Computed values

In the lab, unstrained LuTaO4 (P2/c) shows a volume of 11.92 Å³/atom (diffraction). DFT (r2SCAN) gives M'-LuTaO4 (under biaxial strain of -1% in the (100) plane) a volume per atom of 11.8 A^3/atom.
r2SCAN+rVV10 predicts that Sr6Si2NF [No. 225] has a main component Vzz of the EFG tensor at Sr of -5.47 ×10²¹ V/m², a (Vxx − Vyy)/Vzz at the Sr site of 0.00, a Sr NQCC (absolute value) of 40.3 MHz, a position of the highest-frequency peak in the strontium NQR spectrum of 6.72 MHz, a main component Vzz of the EFG tensor at Si of 0.00 ×10²¹ V/m² and a main component Vzz of the EFG tensor at N of 0.00 ×10²¹ V/m².